HSE06@PBE gives rock-salt SrO [Fm-3m] (-3% biaxial strain in the (001) plane, other dimensions held) a calculated smallest direct gap of 4.906 eV. In experiments on unstrained SrO (NaCl type, Fm-3m), the smallest direct gap is 5.79 eV (single crystal, 2 K, direct gap at X point).

PW91 predicts that C1 Hf1 N1 V1 [No. 123] (remark: doubtful) has a density of states within about 0.4 eV of the Fermi level of 0.637 states/eV per atom.

HSE06 gives Y3InN4 [Pm-3m] a calculated band gap of 0.49 eV.

r2SCAN+rVV10 predicts that Cl6 Mo2 Se6 W3 [No. 157] has a magnetic moment of 0.00 μB/atom.

r2SCAN+rVV10 gives Be1 Hf1 Si1 [No. 194] a formation energy of -0.70 eV/atom.

r2SCAN gives MgF2 [Pbcn] a volume of 10.7 Å³/atom. In experiments on MgF2 (P42/mnm), the volume is 10.87 Å³/atom (diffraction).

r2SCAN predicts that URu2Pt [P4/mmm] has a density of 16.41 g/cm³, an energy above competing phases of -33 meV/atom, a cohesive energy of 6.49 eV/atom and a states at Fermi level of 0.65 per eV per atom.

r2SCAN predicts that Lu2O2S [P63/mmc] has a density of 8.93 g/cm³, an energy above competing phases of -92 meV/atom and a cohesive energy of 6.91 eV/atom. Measurements on Lu2O2S (P-3m1) find a density of 8.9 g/cm³.

r2SCAN predicts that RhVO4 [Cmcm] has a density of 5.86 g/cm³, a cohesive energy of 5.40 eV/atom and a states at Fermi level of 0.229 per eV per atom.

PBE predicts that rock salt LiBr has a bulk modulus of 26 GPa. As measured, it has a bulk modulus of 24.27 GPa (NaCl structure, Murnaghan fit to 45 kbar, piston displacement compression).

r2SCAN gives Ca1 Li6 O6 Pb2 [No. 148] a magnetic moment of 0.00 μB/atom.

PBE predicts that Mo1 O2 [No. 160] has a volume of 13.7 Å³/atom. In the lab, Mo1 O2 (P21/c) shows a volume of 10.96 Å³/atom (diffraction).